Simulation summary

Within r2SCAN+rVV10, triclinic SiSCl (P-1) is found to have a mean net atomic charge of Si from Bader analysis of 2.10 e, a mean net atomic charge of S from Bader analysis of -1.34 e and a mean net atomic charge of Cl from Bader analysis of -0.76 e. Within r²SCAN, tetragonal CsNaPdH<sub>2</sub> (cesium sodium palladium hydride) (I4mm) is found to have an effective hole mass parallel to the ab plane of 0.47 mₑ. Within r2SCAN+rVV10, hexagonal Rb<sub>2</sub>PuCl<sub>6</sub> (rubidium plutonium chloride) (P6<sub>3</sub>mc) is found to have an atomic volume of 30 Å³ per atom. Experimentally, Rb2PuCl6 (P63mc) has a volume of 31.11 Å³/atom (diffraction). Within r²SCAN, the (21-34) surface of In6SbO12 (R-3) (ending in InO3 (out of In4SbO6) over InO (out of InO3), 2 O (out of InO3), In3SbO3 (out of In4SbO6) and InO3) is found to have a Δz of surface O (positive away from the slab center) of -0.05 Å and a Δz of surface In (positive away from the slab center) of -0.32 Å. Within r²SCAN, CuCrZrS4 (P2/m) is found to have an electron effective mass m<sub>e</sub>* along the b direction of 0.23 mₑ, an electron mass 2° off the [101] direction of 0.92 mₑ and a m<sub>e</sub>* at 28° from a of 20 mₑ. Within GGA-PBEsol, tetragonal GaAl<sub>4</sub>Sb<sub>2</sub>As<sub>3</sub> (I-4m2) is found to have a m<sub>h</sub>* (harmonic average over directions) of 0.178 mₑ, a modulus of rigidity (Hill average) of 34.80 GPa, a modulus of elasticity (Hill average) of 88.28 GPa, a second-order elastic constant C<sub>11</sub> of 117.9 GPa and a second-order elastic constant C<sub>12</sub> of 26.90 GPa. Within GGA-PBEsol, α-elemental tin (Fd-3m) (+1.5% biaxial strain in the (001) plane) is found to have an atomic volume of 35 Å³ per atom. As measured, unstrained Sn (Fd-3m) has a volume of 34.19 Å³/atom (diffraction). Within r2SCAN+U+rVV10 shifted to the HSE06 gap, monoclinic FeSeBr<sub>7</sub> (Pc) is found to have a RI (long-wavelength limit) of 2.21, a high-frequency dielectric constant of 4.90, a real refractive index (589 nm) of 2.46, a static electronic birefringence of 0.100, a birefringence at 589 nm of 0.121 and an Abbe's number of 5.0. Within r2SCAN+rVV10, orthorhombic Ca<sub>2</sub>IrO<sub>5</sub> (calcium iridium oxide) (Pnma) is found to have a ρ of 5.94 g/cc, an energy relative to competing phases of 61 meV per atom and a cohesive energy of 5.36 eV per atom. Within r2SCAN+rVV10, orthorhombic Cs<sub>5</sub>AsS<sub>4</sub>Cl<sub>2</sub> (Amm2) is found to have a Cl quadrupolar coupling constant C<sub>Q</sub> (absolute value) of 2.73 MHz and a max. NQR freq. (Cl) of 1.38 MHz. orthorhombic Rb<sub>2</sub>KNaCl<sub>4</sub> (rubidium potassium sodium chloride) (Imma) was studied in r2SCAN+rVV10, where its EFG V<sub>zz</sub> (K) equals -1.18 ×10²¹ V/m², its η of the EFG at K equals 0.50, its K quadrupolar coupling constant C<sub>Q</sub> (absolute value) equals 1.71 MHz, its max. NQR freq. (K) equals 0.892 MHz, its EFG V<sub>zz</sub> (Na) equals 0.23 ×10²¹ V/m² and its η of the EFG at Na equals 0.86. Within GW (G0W0@r2SCAN), MgSc2SnN4 (I-42m) is found to have a calculated minimum direct band gap of 3.758 eV.